Computed values

SiH2Cl6 (C2/c) by r2SCAN+rVV10 -> E above hull 8 meV per atom, cohesive energy (E$_{coh}$) 3.04 eV atom⁻¹, density 1.91 g/cc
P63/mmc ZrNi3(0001) on Fm-3m ZrO2(111) by r2SCAN+rVV10 -> shortest film–substrate distance 1.97 Å, interface dipole Δ 0.67 eV
MgCd$_{2}$Sb$_{2}$ (P4$_{2}$/nmc), temperature: 300 by DFT-r2SCAN -> largest eigenvalue of κ$_{lat}$ (r2SCAN, phonon BTE, T = 300 K) 0.74 W/m·K, isotropic average of the lattice thermal conductivity tensor at 300 K without isotopic disorder (phonon Boltzmann equation, r2SCAN meta-GGA) 0.70 W/m·K, four-phonon (4ph) share of scattering among the phonons responsible for heat transport at 300 K from the Peierls–Boltzmann equation in r2SCAN 19.8 %, phonon mean free path at 50% cumulative lattice thermal conductivity at 300 K (BTE, r2SCAN) 20.7 nm, κ$_{L}$ along a at 300 K (BTE, r2SCAN) 0.74 W/m·K, lattice contribution to the thermal conductivity along b at 300 K (Boltzmann transport, r2SCAN meta-GGA) 0.74 W/m·K
LiGeSe$_{2}$ (P$\bar{1}$), nitrogen at the selenium position, Wyckoff site 2i, x = 0.29, y = 0.78, z = 0.4 by r2SCAN with HSE06 band edges (remark: further charges may be stable) -> ε(0/-1) − E$_{v}$ 0.80 eV, E$_{c}$ − ε(0/-1) 1.26 eV
LiTl2IrCl6 (P-3m1) by r2SCAN+rVV10 -> E above hull 0.0 meV per atom, cohesive energy (E$_{coh}$) 3.43 eV atom⁻¹, density 5.72 g/cc, ΔE$_{f}$ with SOC -1.218 eV atom⁻¹
W$_{2}$RhPt$_{5}$ (Amm2) by DFT-r2SCAN -> real permittivity ε′ at 633 nm 5.8, optical dielectric constant (imaginary part, 633 nm) 36
AgInSn$_{2}$ (P4/mmm), under +6.75% shear between [100] and [001] by DFT-r2SCAN -> electronic density of states near the Fermi level (within about 0.2 eV) 0.386 states/eV per atom, avg. Fermi velocity v$_{F}$ 9.624 10⁵ m/s, shearing stress (τ) 0.506 GPa
LiCu$_{6}$Al$_{6}$ (Immm) by DFT-r2SCAN -> position of the reflectivity dip 520 nm, dip reflectance 58 %
FeW2Cl10 (C2/c) by r2SCAN+U+rVV10 -> average QTAIM charge of Fe 1.35 e, average QTAIM charge of W 2.08 e, average QTAIM charge of Cl -0.55 e
Ba$_{5}$Al$_{2}$Ge$_{7}$ (C2/m) by DFT-r2SCAN -> average QTAIM charge of Ba 1.22 e, average QTAIM charge of Al 1.20 e, average QTAIM charge of Ge -1.21 e
Ag2W2O7 (P-1) by DFT-r2SCAN -> shortest W–O bond length 1.71 Å, shortest Ag–O bond length 2.20 Å
HfOsP (P$\bar{6}$2m) by DFT-r2SCAN -> ΔH$_{f}$ -0.95 eV atom⁻¹
BaMg$_{2}$ZnGa (I4mm) by PET-MAD-S 1.6 (machine-learned potential) -> stiffness matrix element C44 23.33 GPa, Poisson's ratio (Hill) 0.311, v$_{L}$ (polycrystal) 3.559 km/s, polycrystalline shear wave velocity 1.865 km/s, Debye temperature (elastic) 210.0 K
Sc$_{2}$Ir$_{5}$GaB$_{2}$ (P4/mbm) by DFT-r2SCAN -> bulk modulus B 250 GPa
La$_{6}$InBi$_{2}$Te$_{3}$ (C2/m) by r2SCAN+rVV10 -> occupation n_5d per La atom 2.1, occupied La 5d band center relative to the Fermi level -2.42 eV, occupation n_4f per La atom 0.1, occupied La 4f band center relative to the Fermi level -1.86 eV, occupation n_5s per In atom 1.2, occupied In 5s band center relative to the Fermi level -4.96 eV
TlAgSeCl$_{6}$ (P312) by r2SCAN+rVV10 -> EFG tensor eigenvalue V$_{zz}$ for Cl 21.1 ×10²¹ V/m², η$_{Q}$(Cl) 0.33, Cl quadrupolar coupling constant C$_{Q}$ (absolute value) 41.7 MHz, highest zero-field quadrupole resonance frequency of the Cl nuclei 21.2 MHz
TaNiGe (P6$_{3}$mc) by DFT (LDA) -> ΔH$_{f}$ -0.41 eV atom⁻¹
Ba$_{5}$Re$_{3}$O$_{15}$Br (P6$_{3}$cm) by DFT-r2SCAN -> occupation n_5p per Ba atom 5.9, centre of gravity of the occupied Ba 5p states with respect to the top of the valence band -10.33 eV, occupation n_5d per Re atom 3.8, centre of gravity of the occupied Re 5d states with respect to the top of the valence band -4.86 eV, occupation n_2p per O atom 4.9, centre of gravity of the occupied O 2p states with respect to the top of the valence band -2.34 eV
Hf$_{3}$Rh$_{2}$Sn$_{3}$ (P$\bar{6}$2m) by DFT-r2SCAN -> occupation n_5p per Sn atom 2.8, occupied Sn 5p band center relative to the Fermi level -3.63 eV
RuAl (P2$_{1}$3) by DFT-r2SCAN -> average volume per atom 13.8 Å3/atom; vs experimental value: RuAl (Pm-3m): volume = 13.39 Å³/atom (diffraction)
Ac$_{2}$SeTeCl$_{2}$ (P$\bar{3}$m1) by DFT-r2SCAN -> hole conductivity effective mass (directional harmonic mean) 0.404 m0, G$_{Hill}$ 8.01 GPa, VRH Young's modulus 22.87 GPa, stiffness matrix element C11 81.14 GPa, stiffness matrix element C12 78.66 GPa
CsNdO$_{2}$ (P6$_{3}$/mmc), negative charge carriers (e⁻) by r2SCAN + SOC -> thermopower S with 1e+18 carriers/cm³ at 300 K -519 μV/K, thermopower S with 1e+19 carriers/cm³ at 300 K -322 μV/K, thermopower S with 1e+20 carriers/cm³ at 300 K -143 μV/K, thermopower S with 1e+21 carriers/cm³ at 300 K -35 μV/K
Sc10In3Sb3 (P-62m) by DFT-r2SCAN -> average volume per atom 23.3 Å3/atom
C$_{14}$H$_{14}$ClNO$_{5}$ (P2$_{1}$) by r2SCAN+rVV10 -> average QTAIM charge of C 0.22 e, average QTAIM charge of H 0.10 e, average QTAIM charge of O -0.91 e, average QTAIM charge of N 0.42 e, average QTAIM charge of Cl -0.26 e